DFT results

According to HSE, inverse perovskite Sr$_3$NSb ((111) biaxial strain, ε = +1.6%) has a computed band gap of 0.9 eV. Measurements on unstrained Sr3NSb (Pm-3m) find a band gap of 1.15 eV (powder, diffuse reflectance).
According to r²SCAN, rutile HfO$_2$ in P4$_2$/mnm, no. 136 has a computed band gap of 4.5 eV. As measured, HfO2 (phase not stated) has a band gap of 5.9 eV.
At the DD-RSH-CAM with spin-orbit coupling level, Tl$_2$TeBr$_6$ in I4/m, no. 87 shows a computed band gap of 3.1 eV. As measured, Tl2TeBr6 (P4/mnc) has an optical gap of 2.06 eV (optical).
At the PBE+D3(BJ) level, a (110)-oriented film of SrHg (with a thickness of about 8 Å) shows a computed band gap of 0.0 eV.